optB86b-vdW run on 1T-TiSe2 finished: unit-cell edge length a = 3.516 angstrom, length of lattice vector c = 6.011 angstrom; vs observed: a = 3.539, c = 6.008 Å (1T high-temperature phase, single crystal, 300 K, synchrotron single-crystal XRD)
r2SCAN meta-GGA run on BSb (P63mc) finished: V/N = 18.0 Å^3/atom
r2SCAN meta-GGA run on monoclinic Mg2ZnTe3 (Cc) finished: V/N = 32.0 Å^3/atom
r2SCAN meta-GGA run on hexagonal MgRhSn (P-62m) finished: density of states at the Fermi energy including spin-orbit interaction = 0.43 per eV per atom
r2SCAN meta-GGA run on tetragonal YbClF (P4/nmm), for T = 600 K finished: median phonon mean free path for heat conduction = 5.1 nm, median group velocity of heat-carrying phonons = 2.0 km s⁻¹, τ_median of heat-conducting phonons = 2.8 ps
r2SCAN meta-GGA run on orthorhombic Mo2Pd3Pt (Pmm2) finished: bulk modulus = 254 GPa
r2SCAN meta-GGA run on tetragonal YPt6Ga (P4/mmm) finished: unscreened intraband plasma energy = 4.32 eV, smallest principal value of unscreened ħω_p = 4.22 eV, percentage of solar radiation absorbed by an opaque slab = 42 %, VLT (10 nm film) = 16 %, width of the hyperbolic frequency range = 0.00 eV, average interband contribution to Im(ε) in the 800–2500 nm range = 30
r²SCAN+rVV10 run on rhombohedral ScSbNi2O6 (R3), -0.5% (11-20) biaxial strain (remark: not the ground state) finished: max. atomic spin moment ms = 1.677 Bohr magnetons; vs observed: unstrained ScSbNi2O6 (R3): ordered moment 1.72 μB (for Ni, 4 K, neutron powder diffraction)
r2SCAN meta-GGA run on Y2Ni2Se (R-3m) finished: ρ = 6.13 g/cm³, decomposition energy (negative if stable) = -9 meV/atom, atomization energy per atom = 5.08 eV atom⁻¹, total DOS at the Fermi energy = 0.57 per eV per atom
r²SCAN with HSE06 band edges run on CuAl3As2Se2 (P-4m2), C on As's site finished: charge-state transition level (0/−) referenced to the VBM = 0.14 eV, charge-state transition level (0/−) under the CBM = 1.89 eV
r2SCAN meta-GGA run on tetragonal RuNbO4 (I41md), neutral Nb-site vacancy, Nb-rich chemical potentials finished: E_f (unrelaxed) = 12.12 eV, variation of the total magnetic moment = -3 Bohr magnetons
r²SCAN+rVV10 run on VSe2 (P63/mmc) finished: percentage of solar radiation absorbed by an opaque slab = 59 %, VLT (10 nm film) = 41 %, width of the hyperbolic frequency range = 0.00 eV, average interband contribution to Im(ε) in the 800–2500 nm range = 11